Compound	Symmetry	Case	experimental value	Functional	Remark	Result
Y2Ir2Co	Immm, No. 71	pressure: 15 GPa	-	MS1	-	net spin moment 0.3 μB/atom
Cs2KSmCl6	Fm-3m	electrons	-	hybrid DFT (HSE06)	-	thermopower at 300 K for a doping level of 1e+18 cm⁻³ -648 μV/K; thermopower at 300 K for a doping level of 1e+19 cm⁻³ -450 μV/K; thermopower at 300 K for a doping level of 1e+20 cm⁻³ -259 μV/K; thermopower at 300 K for a doping level of 1e+21 cm⁻³ -106 μV/K
γ-MoC	P-6m2	-	density = 8.774 g/cm³ (WC type, 298 K, theoretical, from lattice constants)	DFT-LDA	-	D_calc 8.96 g/cm3; formation energy ΔE_cp relative to the most competing phases -78 meV per atom; Fermi-level density of states 0.20 per eV per atom
Sc2Mn3Si	P6_3/mmc, No. 194	-	-	DFT (r2SCAN)	-	magnetisation μ_0M 0.34 T; Fermi-level spin polarization -8 %
Sn2Si	P-3m1, No. 164	-	-	DFT (r2SCAN)	-	density of electronic states g(E) within roughly 0.2 eV on either side of the Fermi level 0.120 states/eV per atom
Sr2CuNpS5	Cmc2_1, No. 36	-	-	DFT (r2SCAN)	-	energy above the ground-state hull 45 meV per atom; crystal binding energy relative to isolated atoms 4.72 eV per atom; D_calc 5.00 g/cm3; formation energy per atom including spin-orbit coupling -1.742 eV per atom
L12 CrPt3	Pm-3m, No. 221	ε_biax = +2.25% in the (110) plane, all other strains zero	unstrained CrPt3 (Pm-3m): ordered moment = 2.88 μB (for Cr, polarized neutron diffraction)	hybrid DFT (HSE06)	-	density of electronic states g(E) within roughly 0.2 eV on either side of the Fermi level 0.648 states/eV per atom; spin polarization ratio near the Fermi energy 22.56 %; maximum site-projected spin moment 3.476 Bohr magnetons; strain energy E_s -5.052 meV per atom; average in-plane stress (σ_xx + σ_yy)/2 (tensile > 0) 8.625 GPa
Zr3NiIr2InGa2	Amm2, No. 38	-	-	DFT (r2SCAN)	-	Ga 4p partial density of states at the Fermi level per eV per Ga atom 0.30
2H-tungsten diselenide	-	Br(Se)	-	hybrid DFT (HSE06)	-	ε(+1/0) − E_v 1.28 eV; E_c − ε(+1/0) 0.24 eV
C26H16N8O2	P-1	-	-	r²SCAN+rVV10	-	EFG V_zz (O) 14.6 ×10²¹ V/m²; EFG asymmetry parameter η at the O site 0.52; absolute value of eQV_zz/h at the oxygen nucleus 9.02 MHz; highest ν_NQR(O) 2.58 MHz
TaRu4CN4	P3m1, No. 156	fixed TaMo4CN4 cell	-	DFT (r2SCAN)	-	mean NN distance 2.058 Å; avg. NN distance at the Ru site (6 neighbors) 2.224 Å
SrMg2Bi2	P-3m1, No. 164	-	-	hybrid DFT (HSE06)	-	net spin moment 0.0 μB/atom
body-centered cubic potassium metal	-	-	C44 = 1.88 GPa (single crystal, 298 K, adiabatic)	LAK	from a calculation that gave no moduli	elastic constant C44 2.4 GPa; elastic constant C66 2.4 GPa
Bi in place of Si at the interface of NiSi2(110) on Si(110)	-	1.59×10¹⁴ per cm²	-	DFT (r2SCAN)	an idealized interface; this method failed its lab check	E(Si site, interior of Si) − E(main interface site) 0.55 eV; substitutional impurity energy in the fifth atomic plane of silicon, referenced to the principal interfacial site 0.47 eV; substitutional impurity energy in the third atomic plane of silicon, referenced to the principal interface site 0.33 eV; relative energy (Si site in the 2nd Si atomic layer vs. main interface site) 0.04 eV; ΔE vs. main interface site (Si site, atomic layer 1 of Si) 0.00 eV; energy on the Si site in the first atomic layer of NiSi2 relative to the main interface site 0.12 eV
InVO4 (indium vanadate)	Cmcm, No. 63	-	bulk modulus = 69 GPa (CrVO4-type)	HSE06+D3	-	incompressibility 92 GPa
CeNp3O8	Cmmm, No. 65	-	-	r²SCAN+U	-	energy above the ground-state hull 0.0 meV per atom; D_calc 10.11 g/cm3
zinc-blende ZnTe (110)/tetragonal CuGaTe2 (110) heterointerface	-	-	-	r²SCAN+rVV10 with dielectric-dependent hybrid r²SCAN band edges	-	VBO (ZnTe − CuGaTe2) -0.61 eV
Cs3Sm3PuS8	R-3m, No. 166	-	-	r²SCAN+rVV10	-	NN Pu–S separation 2.71 Å; NN Sm–S separation 2.80 Å; NN Cs–S separation 3.49 Å
Na3CePr2S6	C2/m, No. 12	-	-	r²SCAN+rVV10	-	conduction-band effective mass at 4° from the normal to the (001) plane 0.67 m0; m_e* perpendicular to that axis 0.62 m0
Zr2TcAl3	P6_3/mmc, No. 194	-	-	DFT (r2SCAN)	-	incompressibility 143 GPa
Mo2SbS2	P21/m	neutral S vacancy, site 2e at 0.74 0.25 0.01, S-rich	-	DFT (r2SCAN)	-	unrelaxed formation energy E_f 3.43 eV; total magnetic moment change ΔM 0.0 Bohr magnetons
Sc2NbCrC3	Cmcm	-	-	DFT (r2SCAN)	-	second-order elastic constant C11 433 GPa; second-order elastic constant C12 131 GPa; second-order elastic constant C13 85.1 GPa; second-order elastic constant C22 295 GPa; second-order elastic constant C23 72.0 GPa; second-order elastic constant C33 401 GPa
W5Co	Cmmm, No. 65	uniaxially strained by -1.5% along [100]	-	hybrid DFT (HSE06)	-	net spin moment 0.4 μB/atom
SrAcVO4	I4mm, No. 107	-	-	r²SCAN+U	-	energy above the ground-state hull 0.0 meV per atom; D_calc 7.23 g/cm3; formation energy per atom including spin-orbit coupling -3.201 eV per atom